Simulation summary

Experimentally, CdS (P63mc) has a cohesive energy of 2.853 eV per atom and a density of 4.82 g/cm³ (greenockite, hexagonal).
Task: estimate the r2SCAN+rVV10 result for wurtzite CdS (P63mc).
Answer: hull distance 0.0 meV/atom, cohesive energy 2.99 eV atom⁻¹ and D_calc 4.79 g cm⁻³

Task: estimate the r2SCAN+rVV10 result for triclinic C20H15OPS2 (No. 2).
Answer: hull distance 188 meV/atom, cohesive energy 5.20 eV atom⁻¹ and D_calc 1.49 g cm⁻³

Task: estimate the r2SCAN meta-GGA result for orthorhombic potassium platinum oxide (K2PtO2) (No. 36).
Answer: hull distance 0.0 meV/atom, cohesive energy 3.82 eV atom⁻¹, D_calc 6.05 g cm⁻³ and formation energy with SOC -1.204 eV atom⁻¹

Q: What does r2SCAN+rVV10 give for TlYbI3 (Cmcm)?
A: The hull distance is 0.0 meV/atom, the cohesive energy is 3.13 eV atom⁻¹, the D_calc is 6.55 g cm⁻³ and the formation energy with SOC is -1.273 eV atom⁻¹.

Task: estimate the r2SCAN meta-GGA result for triclinic tungsten technetium selenide (WTc2Se4) (No. 1).
Answer: hull distance 0.0 meV/atom, cohesive energy 4.99 eV atom⁻¹, D_calc 7.66 g cm⁻³ and formation energy with SOC -0.610 eV atom⁻¹

Task: estimate the r2SCAN meta-GGA result for orthorhombic strontium silver titanium sulfide (SrAg2TiS4) (No. 23).
Answer: hull distance 17 meV/atom, cohesive energy 4.21 eV atom⁻¹ and D_calc 4.35 g cm⁻³

Task: estimate the r2SCAN+U+rVV10 result for triclinic H10N4NiO8S2 (No. 2) (remark: One compound that might be among its lowest competing phases, Ni9S8 (from the Materials Project, space group C222, with 34 atoms in its primitive cell), went uncalculated, so the energy above the hull may be too low).
Answer: hull distance 85 meV/atom

Q: What does r2SCAN meta-GGA give for orthorhombic barium scandium oxide (Ba2Sc2O5) (No. 62)?
A: The hull distance is 33 meV/atom, the cohesive energy is 6.33 eV atom⁻¹ and the D_calc is 5.03 g cm⁻³.